[LDA] Sr4ZnCdSi4O2S12 in P-4: calculated bandgap energy = 3.0 eV
[HSE06] Be2TaBO6 in Ibam: calculated bandgap energy = 4.9 eV
[evGW0] InPS4 in I-4, on the r2SCAN structure: calculated bandgap energy = 4.1 eV; vs experimental value: band gap 3.44 eV
[HLE16] GaO in Immm: calculated bandgap energy = 2.5 eV
[HSE06] Fe3O2(O2)3 in R-3m: calculated bandgap energy = 0.0 eV
[HSE06] CsLiCdBr4 in P21/m: calculated bandgap energy = 4.2 eV
[r2SCAN] Nb2InC MAX phase in P63/mmc: calculated bandgap energy = 0.0 eV; vs experimental value: band gap 0 eV (a metal, no gap)
[HSE06] NaSr4Sb3O12 in P21/c: calculated bandgap energy = 4.1 eV
[HSE06] C15H12O4 in P21: calculated bandgap energy = 2.8 eV
[HSE06] Sr2RhPtN in P4/mmm: calculated bandgap energy = 0.0 eV
[WC] Rh4CuAl5 in P4/mmm, +2.4% biaxial strain in the (001) plane, other dimensions held: calculated bandgap energy = 0.0 eV
[r2SCAN] Zr2SSe3 in P-1: calculated bandgap energy = 0.7 eV
[PBEsol] SrCa3Cd2O6 in C2: calculated bandgap energy = 2.0 eV
[GW (G0W0@r2SCAN)] SbTeI in C2/m: calculated bandgap energy = 1.4 eV; vs experimental value: SbTeI (phase not stated): optical gap 1.28 eV (in the basal plane, light polarised E perpendicular to c)
[HSE06] TlZnScSe3 in Cmcm: calculated bandgap energy = 2.4 eV
[PBEsol] CaLa2P in R-3m: calculated bandgap energy = 0.0 eV
[PBEsol] MgAg6Al in P4/mmm: calculated bandgap energy = 0.0 eV
[r2SCANh] zincblende BeS, no spin: calculated bandgap energy = 4.2 eV; vs experimental value: BeS (F-43m): band gap 5.5 eV
[PBEsol0] Ti6Tl2O in Fm-3m (remark: doubtful): calculated bandgap energy = 0.9 eV
[HSE06] orthorhombic SiP: calculated bandgap energy = 1.9 eV; vs experimental value: band gap 1.71 eV
[HSE06] Ca5MnP4 in Cm: calculated bandgap energy = 2.0 eV
[r2SCANh] α-BeH2 in Ibam: calculated bandgap energy = 6.7 eV
[HSE06] HfRu2B2 in I4/mmm, at 4 GPa: calculated bandgap energy = 0.0 eV
[PBE+D3] BaIn2O4 in P21/c: calculated bandgap energy = 1.4 eV; vs experimental value: band gap 2.8 eV (monoclinic, powder, diffuse reflectance)
[r2SCAN] FeNi5Pt2 in Pbam: calculated bandgap energy = 0.0 eV
[HSE12] Zr27O49 in P3m1, +0.8% biaxial strain in the (11-20) plane: calculated bandgap energy = 0.7 eV
[r2SCAN] PbTaSe2 in P-6m2: calculated bandgap energy = 0.0 eV; vs experimental value: band gap 0 eV (a metal, no gap)
[HSE06] Nb3Ru4Sn in R-3m: calculated bandgap energy = 0.0 eV
[r2SCAN] rocksalt LaO in Fm-3m: calculated bandgap energy = 0.0 eV; vs experimental value: band gap 0 eV (NaCl type, metallic, no gap)
[r2SCAN] Li2ScPaSe4 in P2/m: calculated bandgap energy = 0.0 eV
[HSE06] ZnP2 in Pna21: calculated bandgap energy = 2.2 eV; vs experimental value: ZnP2 (black modification (type 2)): band gap 1.6 eV (single crystal, 2 K, from C exciton series, E parallel to c)
[HSE06] Pt2AgS3 in P-3m1: calculated bandgap energy = 1.0 eV